Simulation summary

Q: What does r2SCAN+U give for BaMnO6Te [P312]?
A: The vibrational entropy at 50 K is 15.3 J/(mol K), the vibrational entropy at 100 K is 47.7 J/(mol K), the vibrational entropy at 200 K is 113.4 J/(mol K), the vibrational entropy at 298 K is 171.9 J/(mol K), the vibrational entropy at 600 K is 303.3 J/(mol K) and the vibrational entropy at 1000 K is 412.2 J/(mol K).

Task: estimate the r²SCAN result for Tl3V5O14 [P31m].
Answer: vibrational entropy at 50 K 110 J/(mol K), vibrational entropy at 100 K 231 J/(mol K), vibrational entropy at 200 K 427 J/(mol K), vibrational entropy at 298 K 581 J/(mol K), vibrational entropy at 600 K 904 J/(mol K) and vibrational entropy at 1000 K 1168 J/(mol K)

Q: What does r²SCAN give for Nb4Ta4V [I4/mmm]?
A: The E_above_hull is 28 meV/atom, the cohesive energy is 6.91 eV per atom, the density of states at the Fermi level is 1.09 per eV per atom, the band-structure Sommerfeld coefficient γ_band is 23.04 mJ/(mol K²), the density is 11.97 g/cm³ and the formation enthalpy with spin-orbit coupling is -0.003 eV per atom.

Task: estimate the r²SCAN result for Na6S4Zn [P6_3mc].
Answer: vibrational entropy at 50 K 31 J/(mol K), vibrational entropy at 100 K 113 J/(mol K), vibrational entropy at 200 K 257 J/(mol K), vibrational entropy at 298 K 358 J/(mol K), vibrational entropy at 600 K 542 J/(mol K) and vibrational entropy at 1000 K 681 J/(mol K)

Experimentally, O2Sn (P42/mnm) has a linear thermal expansion coefficient of 4 10⁻⁶/K (298 to 623 K), a heat capacity of 52.59 J/(mol K) (298.15 K, evaluated compilation) and a standard entropy of 49 J/(mol K) (298 K). Experimentally, O2Sn (rutile, P42/mnm) has a Grüneisen parameter of 0.892 (298 K, thermodynamic, from measured expansion, bulk modulus and heat capacity).
Q: What does GGA-PBEsol give for O2Sn [Fddd]?
A: The mean coefficient of linear thermal expansion at T = 300 K is 2.628 ppm/K, the thermodynamic Grüneisen parameter γth at 300 K is 0.522, the constant-pressure heat capacity at 300 K is 56.85 J/(mol K) and the 298.15 K entropy is 58.14 J/(mol K).

Q: What does PBEsol+DMFT give for Ag2CdTe4V [I-42m] (uniaxial [001] strain of -1.5%)?
A: The Sommerfeld coefficient γ is 30.576 mJ/(mol K²).

Q: What does PBEsol+DMFT give for Co3FeSc2 [P6_3/mmc]?
A: The Sommerfeld coefficient γ is 33.594 mJ/(mol K²).

Q: What does r²SCAN give for CePaS3 [Pnma]?
A: The E_above_hull is 9 meV/atom, the cohesive energy is 6.00 eV per atom, the density of states at the Fermi level is 0.51 per eV per atom, the band-structure Sommerfeld coefficient γ_band is 6.05 mJ/(mol K²), the density is 6.63 g/cm³ and the formation enthalpy with spin-orbit coupling is -2.157 eV per atom.

Q: What does r²SCAN give for Ag2Au10Ca [Fmmm]?
A: The E_above_hull is 62 meV/atom, the cohesive energy is 3.41 eV per atom, the density of states at the Fermi level is 0.24 per eV per atom, the band-structure Sommerfeld coefficient γ_band is 7.3 mJ/(mol K²), the density is 14.89 g/cm³ and the formation enthalpy with spin-orbit coupling is -0.172 eV per atom.

Measurements on Br3In (C2/m) find a heat capacity of 98.2 J/(mol K) (298 K).
Task: estimate the r2SCAN+rVV10 result for Br3In [C2/m].
Answer: heat capacity at 50 K and constant volume 48.4 J/(mol K), heat capacity at 100 K and constant volume 78.4 J/(mol K), heat capacity at 200 K and constant volume 93.2 J/(mol K), heat capacity at 298 K and constant volume 96.8 J/(mol K), heat capacity at 600 K and constant volume 99.2 J/(mol K) and heat capacity at 1000 K and constant volume 99.6 J/(mol K)

Q: What does PBEsol+DMFT give for a CoCu5Ti6(001) slab [C2/m] (slab thickness = 6.3 Å)?
A: The Sommerfeld coefficient γ is 78.88 mJ/(mol K²).

Task: estimate the r²SCAN result for Al2Ir2Sr [P4/nmm].
Answer: E_above_hull 50 meV/atom, cohesive energy 5.42 eV per atom, density of states at the Fermi level 0.33 per eV per atom, band-structure Sommerfeld coefficient γ_band 3.95 mJ/(mol K²), density 9.22 g/cm³ and formation enthalpy with spin-orbit coupling -0.755 eV per atom

Q: What does r2SCAN+DMFT at 600 K with a fixed double counting give for Al5Mn8V11 [Cmmm] (double counting: fixed, bands: r2scan, kelvin: 600)?
A: The magnetic-ion contribution to the states at the poorer edge of the DMFT gap (0 if there is no gap or a wide band sets it) is 0.00 % and the electronic heat capacity coefficient by DMFT is 216 mJ/(mol K²).

When PdTe (P63/mmc) is measured, the Sommerfeld coefficient is 6.3 mJ/(mol K²) (below 10 K, from the heat capacity, on a polycrystal).
Q: What does r2SCAN with the coupling to phonons give for kotulskite (PdTe) [P6_3/mmc]?
A: The linear specific heat coefficient at the r2SCAN level is 6.22 mJ/(mol K²).

Task: estimate the r²SCAN result for Co2ScSn [P6_3/mmc].
Answer: E_above_hull 58 meV/atom, cohesive energy 4.49 eV per atom, density of states at the Fermi level 0.48 per eV per atom, band-structure Sommerfeld coefficient γ_band 4.48 mJ/(mol K²), density 7.45 g/cm³ and formation enthalpy with spin-orbit coupling -0.306 eV per atom

Task: estimate the PBEsol+DMFT result for B2CoLaRu [I-4m2].
Answer: Sommerfeld coefficient γ 3.340 mJ/(mol K²)

Task: estimate the r²SCAN result for C2GeMg3Ni9 [P-3m1].
Answer: E_above_hull 81 meV/atom, cohesive energy 4.54 eV per atom, density of states at the Fermi level 0.27 per eV per atom, band-structure Sommerfeld coefficient γ_band 9.6 mJ/(mol K²) and density 6.33 g/cm³

Q: What does r²SCAN give for Rh4Ti5W [P4/mmm]?
A: The E_above_hull is 31 meV/atom, the cohesive energy is 5.98 eV per atom, the density of states at the Fermi level is 0.81 per eV per atom, the band-structure Sommerfeld coefficient γ_band is 19.1 mJ/(mol K²), the density is 9.27 g/cm³ and the formation enthalpy with spin-orbit coupling is -0.663 eV per atom.

Task: estimate the r2SCAN+rVV10, harmonic result for MoF6 [Pnma].
Answer: maximum phonon frequency (dispersion-corrected r2SCAN) 784 cm-1, vibrational entropy at 298 K (dispersion-corrected r2SCAN) 186.9 J/(mol K) and ω of the most imaginary phonon mode (vdW-corrected r2SCAN, negative, 0 if absent) 0 cm-1

Task: estimate the PBEsol+DMFT result for a C2TiZr2(010) slab [C2/m] (slab thickness = 7.0 Å).
Answer: Sommerfeld coefficient γ 7.350 mJ/(mol K²)

Task: estimate the r²SCAN result for Ca5N5Ta [Pbcm].
Answer: heat capacity at 50 K and constant volume 31 J/(mol K), heat capacity at 100 K and constant volume 100 J/(mol K), heat capacity at 200 K and constant volume 185 J/(mol K), heat capacity at 298 K and constant volume 223 J/(mol K), heat capacity at 600 K and constant volume 258 J/(mol K) and heat capacity at 1000 K and constant volume 268 J/(mol K)

Task: estimate the r²SCAN result for MgAl4 [I4/m].
Answer: E_above_hull 30 meV/atom, cohesive energy 3.19 eV per atom, density of states at the Fermi level 0.36 per eV per atom, band-structure Sommerfeld coefficient γ_band 4.30 mJ/(mol K²) and density 2.58 g/cm³

Q: What does r²SCAN give for BaH4Pd2 [I4_1/a]?
A: The E_above_hull is 38 meV/atom, the cohesive energy is 3.19 eV per atom, the density of states at the Fermi level is 0.21 per eV per atom, the band-structure Sommerfeld coefficient γ_band is 3.43 mJ/(mol K²) and the density is 6.69 g/cm³.

Task: estimate the r2SCAN+rVV10 result for non-crystalline silicon yttrium aluminum oxynitride (Y/(Si+Y+Al) = 0.09, Al/(Si+Y+Al) = 0.06, N/(N+O) = 0.37) (remark: a learned potential made the glass).
Answer: S_vib at T = 300 K 1.54 k_B per atom and ZPE 103 meV/atom